First-principles data

1. BaMn₂Sb₂ (I4/mmm): HSE06 Debye temperature 203 K; vs observed: Debye temperature 202 K (tetragonal ThCr2Si2-type, calorimetric, heat capacity)